Simulation summary

Task: estimate the r2SCAN result for Hf4Cr2In5 (P2/m).
Answer: electric field gradient V_zz at Cr -3.99 ×10²¹ V/m², chromium electric field gradient (EFG) asymmetry parameter 0.70, absolute value of the nuclear quadrupole coupling constant of chromium 14.5 MHz and highest NQR transition frequency for Cr 7.80 MHz

Task: estimate the r2SCAN result for NbV2Al (Fm-3m).
Answer: calculated min. direct gap 0.75 eV

Task: estimate the RPBE result for orthorhombic dinickel boride (Fddd) (slab: large).
Answer: hydrogen adsorption energy calculated with the RPBE functional -0.41 eV, sulfur adsorption energy calculated with the RPBE functional -1.63 eV and RPBE adsorption energy difference E_ads(H) − E_ads(S) 1.22 eV

Task: estimate the r2SCAN+rVV10 result for monoclinic AgPtH2Cl8 (C2/m).
Answer: avg. Bader charge (Ag) 0.86 e, avg. Bader charge (Pt) 1.08 e, avg. Bader charge (H) 0.38 e and avg. Bader charge (Cl) -0.34 e

Task: estimate the r2SCAN-L result for orthorhombic ordered InTe0.25S0.75 (Fmm2) (remark: doubtful: the gap is so narrow that the bands may be inverted).
Answer: hole effective mass (harmonic mean over directions) 0.484 mₑ

Q: What does r2SCAN+rVV10 give for monoclinic antimony trisulfide (C2/m)?
A: The cell volume per atom is 28.9 Å³ per atom.
Measurements on Sb2S3 (Pnma) find a volume of 24.25 Å³/atom (173 K, diffraction).

Q: What does r2SCAN give for HgGa2O4 (Fd-3m)?
A: The cell volume per atom is 11.7 Å³ per atom.

Q: What does MACE-MPA-0+D3(BJ) (machine-learned potential) give for BaSrSe2O8 (R-3)?
A: The K_0 is 46 GPa.

Task: estimate the r2SCAN result for tetragonal HfAu8 (I4/mmm).
Answer: calculated electronic band gap E_g with SOC included 0.00 eV

Task: estimate the HSE06 result for the (001) surface plane of triclinic CdHg2SeO6 (P-1) (d_slab = 13.9 Å).
Answer: surface ionization potential 8.32 eV

Q: What does r2SCAN+rVV10 give for cubic BaNiSb (P2_13)?
A: The interband part of Im ε(ω) at a photon energy of 0.5 eV is 63, the interband part of Im ε(ω) at a photon energy of 0.75 eV is 8.5, the interband part of Im ε(ω) at a photon energy of 1 eV is 11, the interband part of Im ε(ω) at a photon energy of 1.25 eV is 19, the interband part of Im ε(ω) at a photon energy of 1.5 eV is 21 and the interband part of Im ε(ω) at a photon energy of 2 eV is 12.

Q: What does r2SCAN give for HfAu6In (C2/m)?
A: The electronic density of states at the Fermi level N(E_F) is 0.21 per eV per atom.

Task: estimate the HSE06 result for the (100) surface plane of monoclinic SrMo3O6(PO4)2 (P2_1/m) (terminated by Sr over O, from the bulk band edges).
Answer: surface ionization potential 4.68 eV

Q: What does r2SCAN give for TaCo2Ga/AlN (000-1)?
A: The γ_int is 2.79 J/m².

Q: What does r2SCAN+rVV10 give for a-(TiO2)0.51(MgO)0.49 (remark: a learned potential made the glass)?
A: The dens. is 3.59 g/cm³.

Q: What does r2SCAN give for monoclinic Cs5AmO6 (C2/m)?
A: The cell volume per atom is 23.5 Å³ per atom.